Calculated properties

crystal & space group & case & functional & remark & result & observed \\
\hline
BaAg2SnS4 & I222 & - & RPBE & - & volume 28.0 Å³/atom & volume 24.78 Å³/atom (diffraction) \\
CaLa3Co & C2/m, #12 & - & r2SCAN & - & states at the Fermi level 1.04 per eV per atom & - \\
Ga4AlAs3N2 & C2, #5 & - & HISS & - & lowest optical phonon at the zone centre (negative if imaginary) 117.7 cm⁻¹ & - \\
hcp Er & - & dilute Mg solute & r2SCAN & it replaces Er; 4f moments left out & heat of solution from its element 0.20 eV; heat of solution at saturation 0.36 eV; change of volume -8.0 Å³ per solute atom; solute moment 0.1 μB & - \\
CdInON(010) slab & Pca2_1, #29 & - & r2SCAN & - & surface energy 0.88 J/m2 & - \\
Sc6C2O & Pnnm & - & r2SCAN & - & plasma frequency 1.52 eV; rms Fermi velocity 1.65 ×10⁵ m/s; resistivity times mean free path 39.4 ×10⁻¹⁶ Ω m²; lowest plasma frequency 1.16 eV; highest plasma frequency 1.74 eV; resistivity times mean free path along best axis 27.0 ×10⁻¹⁶ Ω m² & - \\
MnV2Co6Ge3 & Immm, #71 & - & PBEsol+DMFT & - & theoretical band gap 0.00 eV & - \\
Ba3Sb2S7 & C2/c & - & HSE06 & - & theoretical band gap 2.77 eV & - \\
MgAg3Au2 & Cmmm & - & r2SCAN & - & mean Bader charge (Mg) 1.61 e; mean Bader charge (Ag) -0.11 e; mean Bader charge (Au) -0.63 e & - \\
Hf3O3N2 & Cmcm, #63 & - & r2SCAN & - & isochoric specific heat at 298 K 0.245 J/(g K) & - \\
Sr2Bi2O7 & Imma, #74 & holes & r2SCAN+SOC & The undoped crystal's own electrons and holes change the coefficient by 10 μV/K or more up to 10¹⁸ per cm³ at 600 K and up to 10¹⁹ at 900 K, and the second set's often at heavier doping and lower temperature too. Those values, of which some even have their sign reversed, hang on the gap, and on giving electrons and holes the same relaxation time. r2SCAN usually makes a gap too narrow. HSE06 gives these bands a gap of 1.71 eV & Seebeck coefficient at 300 K (doping 1e+18 per cm³) 695 μV/K; Seebeck coefficient at 300 K (doping 1e+19 per cm³) 496 μV/K; Seebeck coefficient at 300 K (doping 1e+20 per cm³) 298 μV/K; Seebeck coefficient at 300 K (doping 1e+21 per cm³) 106 μV/K & - \\
CuMnSnS4 & Imma, #74 & at T = 300 K & r2SCAN & - & frequency below which heat is carried (50%) 41 cm-1; frequency below which heat is carried (90%) 96 cm-1 & - \\